crystal	space group	case	functional	remark	result	observed
CrMg2O6W	P21/c	-	r2SCAN+U	-	gap slope with pressure 4.1 meV/GPa; calculated gap slope with log volume -0.80 eV; calculated least direct gap slope with log volume 0.03 eV; log moment slope with log volume 0.14; hydrostatic bulk modulus 196 GPa	-
YSc3C2Te2	P3m1	-	r2SCAN	-	wavelength (dip in reflectance) 460 nm; reflectance (dip in reflectance) 30 %	-
Ba2O6SnV	I4/mmm	-	r2SCAN+U and HSE06	-	highest polar longitudinal frequency 744 cm-1	-
CuHgITe	Pmma	gap: HSE06, wavelength: 589, thickness: 30	r2SCAN with spin-orbit coupling, by independent particles and with the shift to HSE06's gap, at long wavelengths	-	long-wave refractive index by independent particles with spin-orbit coupling 2.76; long-wave birefringence by independent particles with spin-orbit coupling 0.419	-
Ga5Si	P4/mmm	-	r2SCAN	-	volume 19.2 Å³/atom	-
CaHf4O12Sr3	Pm	V_Hf defect, Wyckoff position 2c at (0.49, 0.25, 0.97), growth conditions giving the defect its lowest formation energy	r2SCAN with HSE06 band edges	-	formation energy with Fermi level at valence band top (charge +1) 5.78 eV; formation energy with Fermi level at valence band top (charge 0) 7.24 eV; formation energy with Fermi level at valence band top (charge -1) 9.32 eV	-
AlBr4Cl3FPa	P1	-	r2SCAN	-	density 3.46 g/cm³; energy above competing phases 61 meV/atom; cohesive energy 3.97 eV/atom	-
Al3CoCu	R3m	neutral V_Al defect (next to 3 Co), relative to the pure elements, supercell of 35 atoms	HSE06	doubtful: it includes the strain energy of another functional's geometry	defect formation energy 1.06 eV	-
AgAuCl6Fr2	I4/mmm	(100) face, 3.6-Å-thick slab	HSE06	-	surface energy 0.10 J/m2	-
Al3C3Ta4Ti2	C2/c	-	r2SCAN	-	states at Fermi level with spin-orbit coupling 0.32 per eV per atom; cohesive energy with spin-orbit coupling 6.78 eV/atom	-
LiCuMn2O4	C2/m	-	r2SCAN+U	-	energy of formation -1.83 eV/atom	-
NbTi3Si2Ge2	Pm	-	PBEsol	-	energy of formation -0.69 eV/atom	-
LiNbO3-type magnesium metatitanate	R3c	-	rigid-ion Morse (force field)	-	bulk modulus 195 GPa	MgTiO3 (R-3): bulk modulus 161 GPa (single crystal, high-pressure single-crystal X-ray diffraction)
La4O12Zr3	P1	V_La defect, 1a site (0.1, 0.27, 0.57), most favorable growth conditions for the defect	r2SCAN with HSE06 band edges	further charges may be stable	formation energy with Fermi level in mid gap 0.79 eV	-
CrB-type vanadium monoboride	-	(100) face, 9.0-Å-thick slab	HSE06	-	work function 3.97 eV	-
TlPbBiCl6	P-31c	-	r2SCAN+rVV10	-	energy above hull 60 meV/atom; cohesive energy 3.03 eV/atom; density 4.62 g/cm³; formation energy with spin-orbit coupling -1.163 eV/atom	-